Simulation summary

1. Ti2GaN in P6_3/mmc: PBE length of lattice vector a 3.012 Å, c 13.343 Å; vs measured: a = 3.003 Å (hexagonal)
2. hydrogen chloride in Pnma, at 1.5 GPa: r2SCAN+rVV10 length of lattice vector a 4.915 Å, b-axis length 5.404 Å, c 4.734 Å, density 1.926 g/cm³, ⟨dNN⟩ 1.309 Å, minimum distance from H to any other atom 1.309 Å; vs measured: HCl (β, Fm-3m) at ambient pressure: density 1.47 g/cm³ (107 K)
3. Co5Ni3 in Cmmm, +0.75% uniaxial strain along [100]: r2SCAN length of lattice vector a 6.981 Å, b-axis length 7.087 Å, c 3.442 Å, density 9.180 g/cm³, ⟨dNN⟩ 2.445 Å, minimum first-shell distance around Ni 2.431 Å
4. ScHf4N4 in I4/m: r2SCAN length of lattice vector a 7.185 Å, c 4.496 Å
5. dicalcium stannate in Pbam, Zn-on-Sn substitution (Zn_Sn), 1 in 4: r2SCAN length of lattice vector a 5.768 Å, b-axis length 9.559 Å, c 3.275 Å, ⟨dNN⟩ (dopant site, 6-fold coordination) 2.105 Å, change in average atomic volume -0.952 %
6. WAlO4 in C2/m, Bi-on-W substitution (Bi_W), 1 in 8: r2SCAN length of lattice vector a 9.143 Å, b-axis length 5.840 Å, c 4.572 Å, ⟨dNN⟩ (dopant site, 6-fold coordination) 2.165 Å, change in average atomic volume 2.717 %
7. ZnAl2O4 spinel in Fd-3m, Ag substituting for Al, 6.25% Ag: r2SCAN length of lattice vector a 8.126 Å, ⟨dNN⟩ (dopant site, 6-fold coordination) 2.135 Å, change in average atomic volume 1.745 %
8. ordered Hg0.5Cd0.5S0.5Te0.5 in R3m: r2SCAN length of lattice vector a 4.412 Å, c 43.34 Å, density 6.446 g/cm³, ⟨dNN⟩ 2.630 Å, mean nearest-neighbour (NN) distance of tellurium for a coordination number of 4 2.799 Å
9. IrAl5 in P4/mmm: r2SCAN length of lattice vector a 2.858 Å, c 11.24 Å, density 5.917 g/cm³, ⟨dNN⟩ 2.709 Å, mean nearest-neighbour (NN) distance of iridium for a coordination number of 12 2.677 Å
10. CoVO4 in Cmcm: r2SCAN length of lattice vector a 5.438 Å, b-axis length 8.121 Å, c 5.751 Å, density 4.548 g/cm³, ⟨dNN⟩ 1.738 Å, min. internuclear distance 1.648 Å
11. Fe2GeO4 in Fd-3m: vdW-DF-cx length of lattice vector a 8.363 Å; vs measured: a = 8.411 Å (spinel)
12. Pt9CuSn2 in P4/mmm, Ag substituting for Pt (site 4 of 4), 1 in 18: r2SCAN length of lattice vector a 3.980 Å, c 11.94 Å, ⟨dNN⟩ (dopant site, 12-fold coordination) 2.816 Å, change in average atomic volume 0.551 %
13. beta-distrontium silicate in P2_1/c, Re-on-Sr substitution (Re_Sr) (17-fold site), 1 in 16: HSE06 length of lattice vector a 5.682 Å, b-axis length 7.085 Å, c 11.11 Å, mean dopant–nearest-neighbour distance 2.071 Å, change in average atomic volume 0.849 %
14. dibismuth tetroxide in C2/c: r2SCAN length of lattice vector a 12.42 Å, b-axis length 5.182 Å, c 5.603 Å, density 9.328 g/cm³, ⟨dNN⟩ 2.114 Å, interaxial angle β in the conventional cell 107.9 deg; vs measured: a = 12.367, b = 5.118, c = 5.567 Å (powder diffraction, on the paper's own axes)
15. GeBi2S2Te2 in Imm2: r2SCAN length of lattice vector a 5.729 Å, b-axis length 6.158 Å, c 12.12 Å, density 6.291 g/cm³, ⟨dNN⟩ 2.651 Å, minimum first-shell distance around Te 2.850 Å
16. CsTmZnTe3 in Cmcm: vdW-DF-cx length of lattice vector a 4.328 Å, b-axis length 16.645 Å, c 11.436 Å; vs measured: a = 4.347, b = 16.712, c = 11.516 Å (153 K, diffraction, on the paper's own axes)
17. Mg4SnSe3Te2 in Cm: r2SCAN length of lattice vector a 7.043 Å, b-axis length 4.070 Å, c 16.97 Å, density 4.880 g/cm³, ⟨dNN⟩ 2.834 Å, mean nearest-neighbour (NN) distance of selenium for a coordination number of 6 2.835 Å
18. BaGa5 in P6/mmm: PBEsol length of lattice vector a 4.556 Å, c 7.243 Å, density 6.199 g/cm³, ⟨dNN⟩ 2.824 Å
19. Fe3Co2 in P-3m1: PBEsol length of lattice vector a 3.857 Å, c 4.748 Å, density 7.750 g/cm³, ⟨dNN⟩ 2.322 Å, minimum first-shell distance around Fe 2.316 Å, first-shell Fe bond distance (max.) 2.795 Å
20. Ta5Ru3 in P4/mmm: r2SCAN length of lattice vector a 3.171 Å, c 12.96 Å, density 15.39 g/cm³, ⟨dNN⟩ 2.745 Å, min. internuclear distance 2.740 Å
21. L21 Cu2MnAl: HSE06 length of lattice vector a 6.017 Å; vs measured: a = 5.949 Å
22. C36H32O4 in P-1, at 3 GPa: rVV10 length of lattice vector a 7.883 Å, b-axis length 8.567 Å, c 9.684 Å, density 1.534 g/cm³, ⟨dNN⟩ 1.151 Å, minimum first-shell distance around H 1.083 Å; vs measured: C36H32O4 (P-1): a = 8.496, b = 9.22, c = 10.151 Å (single crystal, 293 K, single-crystal X-ray diffraction, on the paper's own axes)
23. LaZrPd2Sb2 in P-3m1: r2SCAN length of lattice vector a 4.586 Å, c 7.468 Å, density 8.382 g/cm³, ⟨dNN⟩ 2.840 Å
24. CsHPo in Amm2: r2SCAN length of lattice vector a 6.510 Å, b-axis length 6.339 Å, c 10.95 Å, density 5.042 g/cm³, ⟨dNN⟩ 2.432 Å, mean nearest-neighbour (NN) distance of cesium for a coordination number of 4 3.361 Å